DFT results

We ran hybrid DFT (HSE06) on monoclinic gallium(III) sulfide and found that its calculated band gap is 2.96 eV. As measured, it has a band gap of 3.05 eV (monoclinic, single crystal, 300 K, thermoreflectance).
When Ca3La5Se8 in R-3m is calculated with r2SCAN+rVV10, the wavelength (dip in reflectance) is 450 nm and the reflectance (dip in reflectance) is 9 %.
We ran r2SCAN+rVV10 on K$_{2}$PaU$_{2}$Se$_{6}$ in C2/m and found that its site moments (Pa) is 1.09 μB and its site moments (U) is 2.59 μB.
We ran DFT (r2SCAN) on K3Tm(PO4)2 in P21/m and found that its nearest neighbours (P–O) is 1.53 Å, its nearest neighbours (Tm–O) is 2.21 Å and its nearest neighbours (K–O) is 2.58 Å.
We ran hybrid DFT (HSE06) on Ba$_{2}$Cu$_{2}$NpS$_{5}$ in C2/m and found that its calculated band gap is 1.59 eV.
When BaCeAg$_{2}$Cl$_{8}$ in P-1 is calculated with r2SCAN+rVV10, the nearest neighbours (Ag–Cl) is 2.60 Å, the nearest neighbours (Ce–Cl) is 2.70 Å and the nearest neighbours (Ba–Cl) is 3.06 Å.
We ran DFT (r2SCAN) on TaW7 in C2/m (-0.8% uniaxial strain along [100]) and found that its longest distance from W to its first shell of neighbours is 2.776 Å and its mean transverse strain is 0.248 %.
We ran DFT (PBEsol) on Sc$_{3}$Ni$_{2}$Ag in P4/mmm and found that its elastic constant C33 is 154.0 GPa, its elastic constant C44 is 45.35 GPa, its Poisson's ratio (Hill average) is 0.328, its longitudinal speed of sound in a polycrystal is 5.214 km/s, its transverse speed of sound in a polycrystal is 2.638 km/s and its elastic Debye temperature is 345.4 K.
We ran DFT (r2SCAN) on ScGa$_{3}$ in P6$_{3}$/mmc and found that its states at the Fermi level is 0.31 per eV per atom.
When EuCdGeSe$_{4}$ in Ama2 is calculated with DFT (PBEsol), the volume is 26.0 Å³/atom.
When NaAg$_{2}$ in Fd-3m is calculated with DFT (r2SCAN), the volume is 20.7 Å³/atom. In experiments on it, the volume is 20.72 Å³/atom (diffraction).
We ran DFT (r2SCAN) on TiAl3-type VPt$_{3}$ and found that its permittivity at 633 nm (ε1) is 1.6 and its permittivity at 633 nm (ε2) is 34.
When FrInSe in Cmcm is calculated with r2SCAN+rVV10, the states at Fermi level with spin-orbit coupling is 0.02 per eV per atom.
We ran r2SCAN+rVV10 on non-crystalline La$_{35.3}$Hf$_{3.9}$O$_{60.8}$ (remark: a learned potential made the glass) and found that its density is 6.528 g/cm³, its Young's modulus is 80.720 GPa, its mean coordination of the cations is 6.342, its mean bond length is 2.421 Å and its formation energy is -3.678 eV/atom.
When P6$_{3}$/mmc Mo$_{2}$GaC(0001) on R-3 CrBr$_{3}$(0001) is calculated with r2SCAN+rVV10 (remark: this method failed a lab check: work of separation), the work of separation is 1.58 J/m².
We ran DFT (r2SCAN) on Sr2Zn15Al2 in R-3m and found that its reflectance (450 nm) is 74 %, its reflectance (550 nm) is 73 %, its reflectance (633 nm) is 70 % and its reflectance (650 nm) is 69 %.
When Ca$_{2}$PtGa$_{2}$ in C2/m is calculated with DFT (r2SCAN), the states at Fermi level with spin-orbit coupling is 0.52 per eV per atom.
When Fe$_{3}$Ni$_{7}$ in C2/m is calculated with DFT (r2SCAN), the calculated band gap is 0.00 eV.
We ran r2SCAN+rVV10 on P2$_{1}$ HfZrO$_{4}$(001) on Fm-3m TaC(100) (remark: this method missed its lab check) and found that its static permittivity of the film along the normal is 19.9.
When LiCa$_{3}$P$_{2}$H in Pnma is calculated with r2SCAN shifted to the HSE06 gap, the refractive index at 589 nm (along a) is 2.82, the refractive index at 589 nm (along b) is 2.88 and the refractive index at 589 nm (along c) is 2.90.
We ran DFT (r2SCAN) on Sc$_{2}$Mg$_{3}$In in Fmmm and found that its magnetisation is 0.072 T and its spin polarisation at Fermi level is 5 %.
We ran r2SCAN+rVV10 with HSE06 band edges on polar orthorhombic hafnia-type HfO$_{2}$(210) with a Ta(110) overlayer and found that its electron barrier is 1.92 eV.
We ran r2SCAN+U on Ba$_{4}$Y$_{2}$Fe$_{2}$O$_{11}$ in Pmc2$_{1}$ and found that its elastic constant (C44) is 53.2 GPa, its elastic constant (C55) is 52.8 GPa and its elastic constant (C66) is 48.6 GPa.
When Ti$_{4}$SnSe$_{8}$ in R-3m is calculated with DFT (r2SCAN), the field gradient Vzz (Sn) is -3.27 ×10²¹ V/m² and the field gradient's asymmetry (Sn) is 0.00.